{"compound": "hcp elemental magnesium", "system": "+1.5% isotropic strain within the (0001) plane", "method": "GGA-PBEsol", "strain perpendicular to the (0001) plane [%]": -0.672}
{"compound": "Ta4BC3", "space_group": "Cmcm", "method": "PBEsol, from the Fermi surface", "average unscreened plasma frequency [eV]": 4.89}
{"compound": "HfSSe", "system": "two-dimensional (2D) nanosheet, double layer, interlayer rotation 180°, S–S eclipsed across the interface", "method": "PET-MAD-S 1.6+D3(BJ) (machine-learned potential)", "interlayer binding energy of the bilayer [J/m2]": 0.328}
{"compound": "GaSbBP3", "space_group": "P3m1", "method": "GGA-PBEsol", "remark": "doubtful: the cell is unstable against strain in DFT", "stiffness matrix element C11 [GPa]": 99.45, "stiffness matrix element C12 [GPa]": 15.99, "stiffness matrix element C13 [GPa]": 21.16, "stiffness matrix element C33 [GPa]": 70.92, "stiffness matrix element C44 [GPa]": -16.24}
{"compound": "C15 YNi2", "method": "r²SCAN", "average 700–1350 nm optical absorption per particle volume for a small spherical nanoparticle in water [μm² per μm³]": 4.2, "average 400–700 nm optical absorption per particle volume for a small spherical nanoparticle in water [μm² per μm³]": 14.8}
{"compound": "In2SbBi", "space_group": "P4mm", "system": "two-dimensional (2D) nanosheet, number of layers: 4", "method": "PBE+D3(BJ)", "cleavage energy Ecl [J/m2]": 0.90}
{"compound": "V3Mo2F12", "space_group": "P-31m", "method": "r²SCAN+U", "density ρ [g/cm^3]": 3.79, "signed distance to the hull of all other phases (positive above) [meV per atom]": 169}
{"compound": "MoGaGe", "space_group": "Fdd2", "method": "GGA-PBEsol", "logarithmic average phonon frequency ω_log [meV]": 19.2, "London magnetic penetration depth of the defect-free crystal [nm]": 66, "clean-limit coherence length [nm]": 2335, "λep⟨(ħω)²⟩ [meV²]": 163}
{"compound": "inverse perovskite Ca3SnN", "method": "r²SCAN+rVV10", "highest magnetic moment on any atom [μB]": 0.20, "saturation magnetisation μ_0M_s [T]": 0.04, "absolute spin polarisation at the Fermi level [%]": 34, "min(E_non-FM) − EFM [meV per magnetic atom]": 7}
{"compound": "elemental rhodium", "method": "r²SCAN", "V/N [Å3/atom]": 14.0, "expt.": "volume = 13.75 Å³/atom (diffraction)"}
{"compound": "YTh", "space_group": "P4/mmm", "method": "GGA-PBEsol", "net magnetic moment μ [Bohr magnetons per atom]": 0.00}
{"compound": "hexagonal close-packed zinc metal", "method": "GGA-PBEsol", "remark": "doubtful", "average electron speed at the Fermi level [10⁵ m/s]": 14.66}
{"compound": "Cs2AgCl4", "space_group": "Cmmm", "method": "r²SCAN with spin-orbit coupling", "r²SCAN spin-splitting energy ΔE at the VBM [meV]": 0.000, "Rashba parameter at the VBM (r2SCAN) [eV Å]": 0.00, "conduction-band-edge spin splitting calculated with r²SCAN [meV]": 0.000, "Rashba parameter at the conduction band minimum (r2SCAN) [eV Å]": 0.00, "valence-band-edge valley splitting calculated with r²SCAN [meV]": 0.000}
{"compound": "Mg3Zr2Cl2F12", "space_group": "C2/m", "method": "HSE06", "calculated bandgap [eV]": 5.79}
{"compound": "TlYS2", "space_group": "P63/mmc", "method": "HSE06", "calculated bandgap [eV]": 1.79}
{"compound": "SrNiCuAs2", "space_group": "I-4m2", "method": "r²SCAN", "net magnetic moment μ [Bohr magnetons per atom]": 0.00}
{"compound": "KPt7(CN)15", "space_group": "C2", "method": "HSE06, on the structure from r²SCAN, of the electrons alone, at long wavelengths", "HSE06 birefringence": 0.506, "n (HSE06)": 1.793}
{"compound": "W2AlN", "space_group": "P63/mmc", "method": "PET-OMAD-S (machine-learned potential)", "remark": "without LO-TO splitting", "maximum zone-center phonon frequency (no LO-TO splitting) [cm^-1]": 617}
{"compound": "potassium hexabromopalladate", "space_group": "Fm-3m", "method": "r²SCAN+rVV10", "density ρ [g/cm^3]": 4.18, "cohesive energy Ec [eV/atom]": 2.79}
{"compound": "wurtzite-stannite copper magnesium tin sulfide", "system": "temperature: 300, bands: hse06, carriers: holes, doping: 19", "method": "derived from HSE06 and from r²SCAN's bands fitted to HSE06's (with spin-orbit coupling)", "calculated band gap including spin-orbit coupling [eV]": 1.54, "expt.": "Cu2MgSnS4 (I-42m): band gap = 1.6 eV"}
{"compound": "Cs2RbInBr6", "space_group": "Fm-3m", "method": "DD-RSH-CAM with spin-orbit coupling", "calculated bandgap [eV]": 5.79}
{"compound": "SrZnSbF", "space_group": "P4/nmm", "method": "GGA-PBEsol", "V/N [Å3/atom]": 21.3}
{"compound": "AcCrS3", "space_group": "Pnma", "method": "r²SCAN", "mean discharge potential against lithium with a lower cut-off of 0.05 V [V]": 1.15, "specific capacity for lithium down to 0.05 V [mAh/g]": 286, "relative volume change upon reaction with lithium down to 0.05 V [%]": 53}
{"compound": "Li2CdSe2", "space_group": "R3m", "method": "r²SCAN+rVV10", "net magnetic moment μ [Bohr magnetons per atom]": 0.00}